Simulation summary

formula  space group  case  measured  theory  remark  result
CNi3Pd  Pm-3m  -  -  LDA  -  density of states N(E) averaged over approximately E_F ± 0.2 eV 1.201 states/eV per atom
AlFeLa2  Cm  -  -  r2SCAN  -  density of electronic states at ε_F 0.47 per eV per atom
tetragonal barium metatitanate  P4mm  O-site Si, site 1b at 0.5 0.5 0.04  -  DD-RSH-CAM  By its imaginary polar vibration the perfect crystal would distort at 0 K, and these numbers are for the undistorted form  (2+/3+) thermodynamic transition level above the valence band edge 3.21 eV; (2+/3+) thermodynamic transition level below the conduction band edge 1.13 eV; (+/2+) thermodynamic transition level above the valence band edge 3.39 eV; (+/2+) thermodynamic transition level below the conduction band edge 0.95 eV
BaClNO3  Pnma  Ba-site La  -  HSE06  -  (0/+) thermodynamic transition level above the valence band edge 3.76 eV; (0/+) thermodynamic transition level below the conduction band edge 1.13 eV; (-/0) thermodynamic transition level above the valence band edge 4.28 eV; (-/0) thermodynamic transition level below the conduction band edge 0.61 eV
CN4Si2  Aea2  H interstitial, in the growth that favours it most  -  r²SCAN with HSE06 band edges  -  formation energy with the Fermi level at midgap 1.68 eV
Cr4FeLiO8  F-43m  -  Li0.5Fe0.5Cr2O4 (alloy, F-43m): saturation moment per atom = 0.014 μB  r²SCAN+U  -  J_s 0.082 T
Cd4Pt  Im-3m  -  -  r2SCAN  -  density of electronic states at ε_F 0.23 per eV per atom
Er2FeSi2  C2/m  -  -  r2SCAN  -  density of electronic states at ε_F 0.36 per eV per atom
rock-salt YbS  Fm-3m  -  volume = 22.87 Å³/atom (diffraction)  rev-vdW-DF2  -  average volume per atom 21 Å³/atom
PdSiSeS2  C2/m  -  -  r²SCAN+rVV10  -  Pugh ratio (K/G) 2.17; speed of longitudinal sound waves 3.24 km/s; transverse elastic wave velocity v_t 1.73 km/s; Debye-averaged speed of sound 1.93 km/s; θ_Debye 206 K; glass limit of κ_lat 0.48 W/m-K
ZrSi(111)/Se(10-10) interface  -  -  -  r²SCAN+rVV10  this method failed a lab check: work of separation  work of separation (WoS) 1.80 J/m^2
terbium disulfide (TbS2)  P4/nmm  -  -  r2SCAN  -  formation energy per atom -1.9 eV/atom
Ge3N4(10-10)/BaSnO3(110) heterostructure  -  -  -  r²SCAN+rVV10 with HSE06 band edges  -  valence band offset ΔE_v (positive if lower in BaSnO3) 2.36 eV; conduction band offset ΔE_c (positive if lower in BaSnO3) 3.60 eV
Y3InS6  R3  -  -  MS1  -  computed E_g (direct) 2.577 eV
CeMn4Al8  I4/mmm  -  -  r2SCAN  -  distance between nearest manganese atoms 2.55 Å; Mn–Al nearest-neighbor distance 2.59 Å; Ce–Al nearest-neighbor distance 3.09 Å
CaInSn  P21/c  -  -  r2SCAN  -  calcium 3d density of states at the Fermi energy per eV per calcium atom 0.15; indium 5s density of states at the Fermi energy per eV per indium atom 0.073; indium 5p density of states at the Fermi energy per eV per indium atom 0.12; tin 5s density of states at the Fermi energy per eV per tin atom 0.024; tin 5p density of states at the Fermi energy per eV per tin atom 0.14